Q: What does r2SCAN+rVV10 give for orthorhombic CrPSe3 in No. 62?
A: The chromium electric field gradient (V_zz) is 0.85 ×10²¹ V/m², the (V_xx − V_yy)/V_zz at the Cr site is 0.56, the unsigned quadrupole coupling constant (QCC) of Cr is 3.08 MHz, the highest NQR transition frequency for Cr is 1.62 MHz, the phosphorus electric field gradient (V_zz) is -8.39 ×10²¹ V/m² and the (V_xx − V_yy)/V_zz at the P site is 0.10.

Task: estimate the HSE06 result for wadeite (K2ZrSi3O9).
Answer: atomic volume 14.3 Å^3/atom
Experimentally, K2ZrSi3O9 (P63/m) has a volume of 14.02 Å³/atom (diffraction).

Q: What does DD-RSH-CAM give for interstitial Fe (Fe(i)) in periclase (magnesium monoxide) (remark: further charges may be stable)?
A: The ε(+1/0) − E_v is 7.74 eV and the E_c − ε(+1/0) is 0.83 eV.

Q: What does r2SCAN give for tetragonal Sr4Zr3O10 in No. 139?
A: The elastic tensor component C11 is 303 GPa, the elastic tensor component C12 is 64.8 GPa, the elastic tensor component C13 is 77.0 GPa, the elastic tensor component C33 is 277 GPa, the elastic tensor component C44 is 68.7 GPa and the elastic tensor component C66 is 70.8 GPa.